Computed values

r2SCAN+U run on Ca2FeRhO6 [P2_1/c] finished: mean atoms-in-molecules (AIM) basin volume for Ca = 11.2 Å3, mean atoms-in-molecules (AIM) basin volume for Fe = 7.3 Å3, mean atoms-in-molecules (AIM) basin volume for Rh = 10.1 Å3, mean atoms-in-molecules (AIM) basin volume for O = 12.1 Å3
r2SCAN+U run on MgFe3(PO4)3 [P1] finished: θCW = -48 K
r2SCAN+rVV10 run on BaLaCuS3 [Pnma] finished: distance between the nearest copper and sulfur atoms = 2.34 Å, distance between the nearest lanthanum and sulfur atoms = 2.82 Å, distance between the nearest barium and sulfur atoms = 3.15 Å
r2SCAN+rVV10 run on C12H16S2 [Pc] finished: formation energy relative to the convex hull = 213 meV/atom, cohesive energy Ec = 4.49 eV per atom, ρ = 1.34 g/cm^3
r2SCAN+rVV10 run on amorphous Si–Mg–O–N (31.9 at.% Si, 11.8 at.% Mg, 17.4 at.% O and 38.8 at.% N) (remark: a learned potential made the glass) finished: mass density = 2.919 g/cm^3, E-modulus = 182.926 GPa, average cation coordination = 4.229, bond length (mean) = 1.841 Å, formation energy = -1.642 eV per atom
r2SCAN run on YAu4Al8Si [I4/mmm] finished: formation energy = -0.6 eV per atom
r2SCAN + spin-orbit coupling run on BiAs3S6 [P2_1/m] (remark: The undoped crystal's own electrons and holes change the coefficient by 10 μV/K or more up to 10¹⁹ per cm³ at 900 K, and the second set's often at heavier doping and lower temperature too. Those values hang on the gap, and on giving electrons and holes the same relaxation time. r2SCAN usually makes a gap too narrow. HSE06 gives these bands a gap of 1.26 eV) finished: ni(600 K) = 2.6e+16 per cm³, ni(900 K) = 8.9e+17 per cm³
r2SCAN run on TbMn2Ge2 [I4/mmm] finished: magnitude of e²qQ/h at the Ge site = 44.2 MHz, highest nuclear quadrupole resonance frequency of germanium = 7.36 MHz
r2SCAN and r2SCAN+rVV10 run on Ba3Sr3As4P2 [P-62m] finished: static dielectric constant κ = 12
HSE06 run on H2Si2O3 (hydrogen silsesquioxane) [R-3] finished: theoretical band gap = 8.1 eV
r2SCAN+U run on Na2PuCl5 [Cmcm] finished: μ_Pu = 4.69 μ_B
r2SCAN run on La3Pt4Ge2 [C2/m] finished: bulk resistivity times mean free path along the axis where the product is largest = 36.4 ×10⁻¹⁶ Ω m²
r2SCAN run on SrY2S3 [P-3m1] finished: C11 = 135 GPa, C12 = 45.6 GPa, C13 = 57.0 GPa, C33 = 131 GPa, C44 = 66.2 GPa, C14 = 26.4 GPa
HSE06 run on AgInS2 [Pna21] finished: theoretical band gap = 1.6 eV [measured: band gap = 2.01 eV (10 K, photoluminescence)]
r2SCAN run on Rh5IrB4 [C2/m] finished: cell volume per atom = 11 Å³/atom
r2SCAN run on LaPt2Ag2 [I4/mmm] finished: interband imaginary permittivity ε″ at 3 eV = 13, interband imaginary permittivity ε″ at 5 eV = 6.5
PBEsol run on YGa2Sb [P4/mmm], As replacing Sb, 1 out of 8 finished: density of states N(E) averaged over approximately EF ± 0.4 eV = 0.370 states/eV per atom
r2SCAN run on EuAuAs [P6_3/mmc] finished: DOS at the Fermi level (SOC included) = 0.26 per eV per atom
r2SCAN run on Co2GaGe [Fm-3m], in the Co2AlGe lattice finished: second-order elastic constant C12 = 159.2 GPa, second-order elastic constant C44 = 64.85 GPa, largest atomic spin magnetic moment = 0.768 μ_B, ν_VRH = 0.354, polycrystalline longitudinal elastic wave velocity vl = 5.595 km/s, isotropic aggregate VS = 2.663 km/s
r2SCAN+rVV10 with HSE06 band edges run on tetragonal Cu2HgSiTe4(001)/tetragonal Ba2PbO4(001) finished: valence band offset of Cu2HgSiTe4 with respect to Ba2PbO4 = 1.79 eV, conduction band offset of Cu2HgSiTe4 with respect to Ba2PbO4 = 0.08 eV
PET-OMat-S (machine-learned potential) run on SrLa2Ga3 [P4/mmm] finished: cell volume per atom = 28 Å³/atom
HSE06 run on V2IrRh5 [I4/mmm] finished: B0 = 308 GPa
HSE06 run on Co2Fe3Ti(PO4)6 [R3] finished: theoretical band gap = 1.4 eV
r2SCAN run on ordered Ag2Te0.5Se2.5 [I4/m] finished: DOS at the Fermi level (SOC included) = 0.46 per eV per atom
r2SCAN run on NpNiAsN [P4/nmm] finished: mean net atomic charge of Np from Bader analysis = 2.02 e, mean net atomic charge of Ni from Bader analysis = 0.02 e, mean net atomic charge of As from Bader analysis = -0.59 e, mean net atomic charge of N from Bader analysis = -1.45 e
r2SCAN+U+rVV10 run on KMo2O2Cl7 [C2/c] finished: ρ = 2.84 g/cm^3
r2SCAN+rVV10 run on VSb (vanadium antimonide) [Pmma] finished: density of states at the Fermi level = 0.65 per eV per atom
r2SCAN+rVV10 run on wurtzite-derived Mg2SbN3 [Cmc2_1] finished: formation energy = -0.6 eV per atom
r2SCAN+D3(BJ) run on rutile ruthenium(IV) oxide finished: density of states N(E) averaged over approximately EF ± 0.4 eV = 0.597 states/eV per atom, directionally averaged bare plasma frequency = 3.466 eV, ωp (basal plane) = 3.520 eV, bare c-axis plasma frequency ωp,c = 3.353 eV, orientation-averaged ρλ product = 13.93 10⁻¹⁶ Ω m², basal-plane resistivity scaling figure of merit (ρ0λ) = 13.57 10⁻¹⁶ Ω m² [measured: plasma energy = 5.22 eV (Drude term of Drude-Lorentz fit, bulk), plasma energy = 3.16 eV (in the basal plane, reflectivity)]
r2SCAN with HSE06 band edges run on perovskite SrHfS3 [Pnma], Eu on Sr's site, in the growth that favours it most finished: ΔEf(q = +1) with the Fermi energy at the VBM = -0.97 eV, ΔEf(q = 0) with the Fermi energy at the VBM = -0.02 eV
r2SCAN+rVV10 run on Zn(H2PO2)2 [Pmma] finished: C11 = 68.4 GPa, C12 = 26.6 GPa, C13 = 20.7 GPa, C22 = 95.3 GPa, C23 = 15.3 GPa, C33 = 36.8 GPa
r2SCAN+rVV10 with HSE06 band edges run on I4/mmm Li2CN2(101) on P-3m1 CaMg2N2(0001) finished: valence band offset of Li2CN2 with respect to CaMg2N2 = -2.10 eV, conduction band offset of Li2CN2 with respect to CaMg2N2 = -0.49 eV